The first ionization energy of europium (Eu) is 5.67 eV.

The measured first ionization energy of gadolinium (Gd) is 6.15 eV.

The measured first ionization energy of terbium (Tb) is 5.86 eV.

For dysprosium (Dy), the first ionization energy is 5.94 eV.

The first ionization energy of holmium (Ho) is 6.02 eV.

What is the first ionization energy of erbium (Er)? It is 6.11 eV.

Tables give the first ionization energy of thulium (Tm) as 6.18 eV.

Tables give the first ionization energy of ytterbium (Yb) as 6.25 eV.

Tables give the first ionization energy of lutetium (Lu) as 5.43 eV.

The element hafnium (Hf) has a first ionization energy of 6.83 eV.